DFT results

magnesite (CMgO3), under biaxial strain of +1.6% in the (10-10) plane | HSE06@PBE | theoretical band gap 7.1 eV
KNa2Sb (Fm-3m, no. 225), P = 1.5 GPa | LDA | theoretical band gap 1.2 eV [experiment: KNa2Sb (cubic, Fm-3m): band gap 1.0 eV (p-type photocathode)]
B7FeTa2 (R-3m, no. 166) | r²SCAN | theoretical band gap 0.0 eV
AlH3 (R-3c, no. 167) | PBEsol | theoretical band gap 2.3 eV [experiment: optical gap 3.72 eV (powder, UV-vis diffuse reflectance absorption edge)]
Be2F6Mg (I-42m, no. 121) | HSE06 | theoretical band gap 9.4 eV
ordered Cd0.25Zn0.75Te (I-42m, no. 121) | HSEsol | theoretical band gap 2.0 eV
LiNa2S4Sb (I-42m, no. 121) | r²SCAN | theoretical band gap 2.5 eV
TaTe4Tl3 (I-43m, no. 217) | HSE06 | theoretical band gap 2.0 eV
BeAl2TiO6 (P21) | r²SCAN | theoretical band gap 3.4 eV
AlO6SbSr2 (I4/m, no. 87) | r²SCAN | theoretical band gap 3.2 eV
C2HfSi (P3m1, no. 156), under biaxial strain of +1.6% in the (0001) plane, other dimensions fixed | optB88-vdW | theoretical band gap 1.4 eV
BaO (P63/mmc, no. 194) | HSE06 | theoretical band gap 3.7 eV [experiment: BaO (rocksalt, Fm-3m): band gap 4.0 eV]
paraelectric LiNbO3, P = 16 GPa | PBE+D2 | theoretical band gap 2.8 eV [experiment: LiNbO3 (trigonal, R3c) at ambient pressure: band gap 4.0 eV]
IrGa2 (Cmcm) | PBE | theoretical band gap 0.0 eV
Cs3Sb2I9 (P-3m1) | HSE06 | theoretical band gap 1.8 eV [experiment: band gap 2.05 eV (layered perovskite)]
cubic BaO3Zr, +1.2% [111] uniaxial strain | HSE06@PBE | theoretical band gap 5.0 eV [experiment: unstrained BaO3Zr (perovskite, Pm-3m): band gap 5.0 eV (powder, optical spectroscopy)]
BiLaY (I4/mmm, no. 139) | r²SCAN | theoretical band gap 0.0 eV
LaCo2B2C (I4/mmm), no spin | r²SCAN | theoretical band gap 0.0 eV
CoMoSi4 (R-3m, no. 166), P = 1.5 GPa | r²SCAN | theoretical band gap 0.0 eV
As2B5P2Sb (I-4m2, no. 119) | PBEsol0 | theoretical band gap 1.7 eV
cubic perovskite CaCsF3 | PBE | theoretical band gap 6.9 eV
K2CuMnF6 (Fmmm) | r²SCAN+U | theoretical band gap 0.8 eV
Ir, (001) film, about 10 Å thick, with Ru for the outermost Ir | PBEsol | theoretical band gap 0.0 eV
ordered Cs0.5Rb0.5Br3 (R-3m, no. 166) | HSE06 | theoretical band gap 3.1 eV